| Compound | Symmetry | Case | experiment | Method | Remark | Result |
|---|---|---|---|---|---|---|
| ScNbSe2Te2 | P-6m2 | lattice fixed to that of YNbSe2Te2 | - | vdW-DF-cx | - | computed band gap 0.00 eV |
| rocksalt ScAs | - | - | - | DFT-PBE | without LO-TO splitting | highest Γ-point phonon frequency 230 cm^-1 |
| CaMnZnP2 | P21/m | - | - | DFT-r2SCAN | - | mass per unit volume 3.84 g/cm³; energy relative to the most stable decomposition products 0 meV/atom; cohesive energy per atom 3.63 eV atom⁻¹ |
| AcPdSb | F-43m | - | - | r²SCAN+rVV10 | - | mass per unit volume 8.86 g/cm³; energy relative to the most stable decomposition products 109 meV/atom; cohesive energy per atom 4.84 eV atom⁻¹ |
| BeZnS2 | P3m1 | [0001] axis strained uniaxially by +2% | - | DFT-PBEsol | - | mean atomic volume 16.8 A^3/atom |
| TaW2Cu | F-43m | - | - | PET-OMAD-S (machine-learned potential) | - | bulk modulus B 230 GPa |
| Sr2PbSnO6 | I4/m | - | - | DFT-r2SCAN | - | computed band gap 1.33 eV |
| Sr4NiHg | F-43m | wavelength: 633, thickness: 10 | - | DFT-r2SCAN | - | minimum principal-axis plasma energy ħω_p,min 1.74 eV; Ep,mid/Ep,max of the three principal plasma energies 1; reflectance at 633 nm 62 %; −ε1/ε2 at 633 nm 0.55; perceptual lightness L* 84; red–green coordinate a* -4 |
| CsScTe2 | I-42d | - | - | DFT-r2SCAN | - | computed smallest direct band-gap energy Eg,dir 2.34 eV |
| AlAs | - | [001] axis strained uniaxially by +3% | unstrained AlAs (F-43m): volume = 22.67 Å³/atom (diffraction) | GFN1-xTB (tight binding) | - | mean atomic volume 21.9 A^3/atom |
| Li6AcSb3 | R-3m | - | - | r²SCAN+D4, harmonic | - | lowest zone-centre optical mode frequency calculated with r2SCAN (negative if imaginary) 53 cm^-1; max. phonon frequency at q = 0 (r2SCAN, without NAC) 401 cm^-1; ω_min at cell-doubling q-points (r2SCAN, negative if imaginary) 26 cm^-1; r2SCAN imaginary soft-mode frequency (most negative value, 0 if none) 0 cm^-1; ω_max (r2SCAN) 401 cm^-1; mode-averaged phonon frequency ω_avg from the r2SCAN meta-GGA 208 cm^-1 |
| SnSe (dopant: Na, doping density: 10^18.25/cm³, growth: 320 °C at anion share 1) | - | - | - | r²SCAN | in holes, at the solubility limit | log10 of the doping limit in cm⁻³ 19.99 |
| Li3PO4 | I-42m | - | Li3PO4 (phase not stated): density = 2.46 g/cm³ (crystal or theoretical maximum density) | DFT-r2SCAN | - | mass per unit volume 2.51 g/cm³; energy relative to the most stable decomposition products 19 meV/atom; cohesive energy per atom 5.00 eV atom⁻¹ |
| In3GaSe3S | Pm | - | - | r²SCAN+D3(BJ) | - | computed band gap 0.97 eV |
| NiRuSbO6 | P-421m | - | - | r²SCAN+U | - | magnetization M 0.00 μ_B/atom |
| BiInO3 | R3c | - | - | DFT-r2SCAN | - | mass per unit volume 8.52 g/cm³; energy relative to the most stable decomposition products 31 meV/atom; cohesive energy per atom 4.18 eV atom⁻¹ |
| YBi2S4Br | C2/m | - | - | DFT-HSE06 | - | computed smallest direct band-gap energy Eg,dir 2.45 eV |
| Ca3IrO6 | P21/c | - | - | DFT-r2SCAN | - | mass per unit volume 5.31 g/cm³; cohesive energy per atom 5.40 eV atom⁻¹ |
| GaH2(BH4) | P21 | - | - | r²SCAN+D4 | - | heat of formation 0.03 eV atom⁻¹ |
| B2 ZrIr | - | (111) surface | - | DFT-PBE | - | vacuum work function 3.30 eV |
| Ni3Y2S2 | R-3m | - | - | DFT-PBEsol | - | wavenumber of the lowest-lying optical phonon at the Brillouin zone centre (negative if imaginary) -48.40 cm^-1 |
| Y2TcRuSi2 | Pmn21 | - | - | DFT-r2SCAN | - | mass per unit volume 6.63 g/cm³; energy relative to the most stable decomposition products 60 meV/atom; cohesive energy per atom 5.76 eV atom⁻¹; electronic DOS g(EF) 0.98 per eV per atom |
| C | Fd-3m | +2% biaxial strain in the (001) plane, other dimensions held | C (diamond, Fd-3m): band gap = 5.45 eV (undoped) | DFT (LDA) | - | computed band gap 3.60 eV |
| Li3CrH2O2 | I4/mmm | - | - | PBE0 | - | magnetization M 0.00 μ_B/atom |
| GaAlO3 | Pna21 | - | - | DFT-r2SCAN | - | mean atomic volume 9.5 A^3/atom |
| ReTc3 | Pm-3m | - | - | DFT-PBEsol | - | logarithmically averaged phonon energy ħω_log including SOC 17.4 meV; London penetration depth λL in the clean limit, including SOC 30 nm; superconducting coherence length in the clean limit, including spin-orbit coupling 27 nm; relative spread of the superconducting gap Δk across the Fermi surface with spin–orbit coupling (SOC) 45 %; twice the first moment of the Eliashberg function α²F(ω) with SOC 388 meV² |
| LaAuGe | P63mc | - | volume = 23.45 Å³/atom (diffraction) | r²SCAN+rVV10 | - | mean atomic volume 23.5 A^3/atom |
| Al2Cu | Immm | - | Al2Cu (I4/mcm): volume = 14.96 Å³/atom (diffraction) | rVV10 | - | mean atomic volume 14.7 A^3/atom |
| beta-SiC | - | - | hole mass = 0.45 m_e (3C) | DFT-r2SCAN | - | mh* (harmonic average over directions) 0.465 m0 |
| RbNaSiO3 | Aea2 | - | - | DFT-r2SCAN | - | mass per unit volume 3.07 g/cm³; energy relative to the most stable decomposition products 45 meV/atom; cohesive energy per atom 4.98 eV atom⁻¹ |
| rocksalt HfN | - | - | HfN (Fm-3m): plasma energy = 8.09 eV (film, 295 K, Drude-Lorentz fit to published optical spectra) | LDA (VWN) | - | electronic density of states near the Fermi level (within about 0.2 eV) 0.301 states/eV per atom; mean Fermi speed 11.03 10⁵ m/s; direction-averaged Drude plasma frequency 9.298 eV; directionally averaged resistivity–mean free path product 6.495 10⁻¹⁶ Ω m² |
| cubic perovskite RbMgF3 | Pm-3m | - | - | DFT-PBEsol | - | computed band gap 7.15 eV |